Simulation summary

r2SCAN gives Fe1 Ir4 Ti1 Zn2 [No. 123] a magnetic moment of 0.53 μB per atom.

r2SCAN gives C2 Re2 W1(20-25) [No. 194] a surface energy per unit area of 3.86 J m-2.

r2SCAN+U gives B2 Co1 Ga1 O6 [No. 148] a r.m.s. amplitude of thermal vibration of Co along the c-axis at T = 298 K of 0.050 Å, a root-mean-square displacement of cobalt perpendicular to the c axis at 298 K of 0.045 Å, a r.m.s. amplitude of thermal vibration of Ga along the c-axis at T = 298 K of 0.058 Å, a root-mean-square displacement of gallium perpendicular to the c axis at 298 K of 0.055 Å, a r.m.s. amplitude of thermal vibration of B along the c-axis at T = 298 K of 0.067 Å and a root-mean-square displacement of boron perpendicular to the c axis at 298 K of 0.055 Å.

r2SCAN predicts that sigma-phase Ta2Al(001) (half a layer of Ta termination above Ta6Al5) has a mean tensile surface stress (τ_11 + τ_22)/2 of 1.8 N/m.

In experiments on unstrained Fe3Si (Fm-3m), the volume is 11.34 Å³/atom (diffraction). PBEsol predicts that Fe3Si [Fm-3m] (-1.2% uniaxial strain along [001]) has a V/N of 10.5 Å^3/atom.

r2SCAN+U predicts that K4Co(PO4)2 [C2/m] has a depth of the other spin channel's band edge below the valence band maximum of 0.02 eV and a fully spin-polarised energy range at the bottom of the conduction band of 1.40 eV.

r2SCAN predicts that Cd1 Ge2 Sb4 Zn1 [No. 82] has a magnetic moment of 0.00 μB per atom.

HSE06+D3(BJ) gives C12H8AuN5O3 [No. 5] a calculated direct band gap of 2.465 eV.